calcium aluminum arsenide (Ca3Al2As4) in C2/c, No. 15 was studied in r²SCAN+SOC, where its S (undoped, 900 K) equals 296 μV K⁻¹.

Within r2SCAN meta-GGA, intermetallic ScZr3Al8 in P3m1, No. 156 is found to have a ρλ along the worst axis of 29.4 ×10⁻¹⁶ Ω m².

Within HSE06 hybrid DFT, magnesium mercury tin arsenide (MgHgSn2As4) in I-4, No. 82 is found to have a calculated direct gap E_g,dir of 0.412 eV.

nickel copper antimonide (Ni5Cu2Sb) in I4/mmm, No. 139 was studied in r²SCAN+rVV10, where its elastic shear modulus equals 75 GPa and its Young's modulus (Y) equals 201 GPa.

Within r2SCAN meta-GGA, Li4F3 in R-3m is found to have a total magnetic moment per atom of 0.00 μB/atom.

Within r2SCAN meta-GGA, MnCuGeS4 in Imma, No. 74 is found to have a one-dimensional r.m.s. amplitude of vibration of copper atoms at 0 K of 0.049 Å, a one-dimensional r.m.s. amplitude of vibration of manganese atoms at 0 K of 0.043 Å, a one-dimensional r.m.s. amplitude of vibration of germanium atoms at 0 K of 0.043 Å and a one-dimensional r.m.s. amplitude of vibration of sulfur atoms at 0 K of 0.051 Å.

Within r2SCAN meta-GGA, Rb4SeS5 in Cm, No. 8 is found to have a static dielectric constant κ of 6.9.

Al3AgAs2Se2 in P-4m2, No. 115 was studied in r2SCAN meta-GGA, where its energy above the ground-state hull equals 18 meV atom⁻¹, its cohesive energy (E_coh) equals 3.72 eV atom⁻¹ and its density equals 4.33 g/cm^3.

Within r2SCAN meta-GGA, intermetallic PrNi5 in P6/mmm, No. 191 is found to have a ΔE_f of -0.23 eV atom⁻¹. Experiment gives it a formation enthalpy of -160.6 kJ/mol, or -0.2774 eV/atom (CaCu5 type).

A film, in (111) orientation, of potassium vanadium bromide (K2VBr6) (~12 Å thick, indexed on the ordered crystal's axes, outermost K replaced by Ag) was studied in HSE06 hybrid DFT, where its total magnetic moment per atom equals 0.11 μB/atom.

Within r2SCAN meta-GGA, V4Cr3Ir in P4/mmm (remark: metallic, and in good metals electrons carry most of the heat) is found to have a B/G of 1.53, a speed of sound (longitudinal) of 5.87 km/s, a transverse wave speed c_T of 3.47 km/s, a v_m of 3.85 km/s, a Debye temperature θ_D of 488 K and a theoretical minimum κ_L of 1.3 W/m-K.

α-tungsten hexachloride was studied in DFT-LDA, where its atomic volume equals 22.7 Å³ per atom. Measurements on WCl6 (R-3) find a volume of 25.50 Å³/atom (diffraction).

VCuGe2 in P4/nmm was studied in r2SCAN meta-GGA, where its absorptive part of the interband relative permittivity at 0.5 eV equals 29, its absorptive part of the interband relative permittivity at 0.75 eV equals 31, its absorptive part of the interband relative permittivity at 1 eV equals 24, its absorptive part of the interband relative permittivity at 1.25 eV equals 28, its absorptive part of the interband relative permittivity at 1.5 eV equals 36 and its absorptive part of the interband relative permittivity at 2 eV equals 29.

Within GLLB-SC, SNF3 in Pnma is found to have an orientationally averaged effective hole mass (harmonic average) of 3.701 m0.

yttrium rhenium oxide (Y3ReO8) in P2_1/c, No. 14 was studied in r2SCAN meta-GGA, where its energy above the ground-state hull equals 0.0 meV atom⁻¹, its cohesive energy (E_coh) equals 6.68 eV atom⁻¹, its density equals 6.66 g/cm^3 and its heat of formation with spin-orbit effects included equals -3.125 eV atom⁻¹.

Within r²SCAN+U+rVV10, barium vanadium iodide (Ba2VI6) in P2_1/c, No. 14 is found to have a saturation magnetization of 0.099 T.